Simulation summary

compound  space group  system  experiment  theory  remark  result
Pr$_7$Pt$_3$  P6$_3$mc  -  -  r2SCAN meta-GGA  -  DOS at the Fermi level 1.04 per eV per atom
ordered Hf$_{0.5}$Zr$_{0.5}$S$_2$  P2/m  -  -  HSE06+D3  -  lowest zone-centre optic mode frequency (negative when imaginary) 14.79 cm^-1
lautite (CuAsS)  -  -  formation enthalpy = -64.11 kJ/mol (298 K, EMF with Cu+ solid electrolyte)  DFT (PBEsol)  -  ΔE$_f$ -0.2 eV per atom
neodymium aluminate  R$\bar{3}$c  -  -  DFT (PBE)  of the electrons alone, at long wavelengths  real part of the refractive index 2.13; birefringence magnitude 0.0317
Tl3MnV2F9  P-3m1  -  -  r2SCAN+U  -  ΔE$_{hull}$ 1 meV per atom; D$_{calc}$ 6.99 g cm⁻³; E$_{form}$ (SOC) -2.559 eV per atom
LaMg$_3$Rh (10$\bar{1}$) surface  P2$_1$/m  outermost layer La, subsurface 2 Mg  -  r2SCAN meta-GGA  -  half the trace of the surface stress tensor (tensile positive) 1.0 N/m
Hf$_3$GaC$_2$  P6$_3$/mmc  -  -  r2SCAN meta-GGA  -  average phonon frequency of the Hf atoms 152 cm^-1; average phonon frequency of the Ga atoms 126 cm^-1; average phonon frequency of the C atoms 580 cm^-1
SrSe (100) [Fm$\bar{3}$m]/CuGaS$_2$ (110) [I$\bar{4}$2d] heterojunction  -  -  -  r2SCAN+rVV10 with HSE06 band edges  -  E$_v$(SrSe) - E$_v$(CuGaS$_2$) -0.488 eV; E$_c$(SrSe) - E$_c$(CuGaS$_2$) 0.268 eV
1L-WS$_2$ in contact with Pd (111)  -  -  -  r2SCAN+rVV10  -  W$_{ad}$ (unrelaxed) 1.25 J/m²; vertical distance between the monolayer and the surface 2.30 Å; contact work function 5.34 eV; vacuum-level shift ΔE$_{vac}$ upon sheet adsorption -0.471 eV
Ag$_2$CaSiS$_4$  Pmn2$_1$  under biaxial strain of +3% in the (001) plane  -  SCAN  -  strong-absorption onset (α = 10 μm⁻¹) 3.411 eV; reflectivity at 589 nm 18.71 %; refractive index at 589 nm 2.524; optical extinction coefficient at a wavelength of 589 nm 0.000; refractive index at 193 nm 2.055; optical extinction coefficient at a wavelength of 193 nm 1.355
Ni$_{13}$Ga$_9$  C2/m  -  -  r2SCAN meta-GGA  -  CIELAB lightness 77; CIE 1976 a* coordinate 3; CIELAB yellow-blue coordinate b* 15; CIELAB chroma C* 15
B$_3$AsPSb  Cm  -  -  r2SCAN meta-GGA  -  frequency of the highest optical mode at Γ in the computed cell 759.3 cm^-1; ΔE$_{mix}$ vs. Imm2 B$_3$As$_2$Sb and Imm2 B$_3$P$_2$Sb 3.205 meV per atom
Bi10Mo3O24  C2  (100) surface, ending in O over Bi and O, from the bulk band edges  -  HSE06 hybrid DFT  -  surface ionization energy 7.0 eV
SSeSn₂Te₂  P3m1, trigonal  -  -  HSE06+D3(BJ)  -  elastic constant C$_{33}$ 42.67 GPa; elastic constant C$_{44}$ 17.76 GPa; ν$_{VRH}$ 0.270
YAgSn  P6$_3$mc  -  -  r2SCAN meta-GGA  -  TCR at 300 K 0.35 % per K; volume resistivity at 77 K 6.0 uOhm cm; resistivity of a 8 nm nanowire along the most favorable of the three axes at 300 K 89 uOhm cm; 300 K current-weighted mean free path of conduction electrons 30 nm; Drude relaxation time at 300 K 46 fs; electron thermal conductivity k$_e$ at 300 K (WF law) 23 W/m·K
Sr$_4$Hf$_3$TiO$_{12}$  P$\bar{1}$  CB electrons  -  HSE06 with spin–orbit coupling  -  Seebeck coefficient (1e+18 cm⁻³ doping, 300 K) -539 μV/K; Seebeck coefficient (1e+19 cm⁻³ doping, 300 K) -341 μV/K; Seebeck coefficient (1e+20 cm⁻³ doping, 300 K) -146 μV/K; Seebeck coefficient (1e+21 cm⁻³ doping, 300 K) -20 μV/K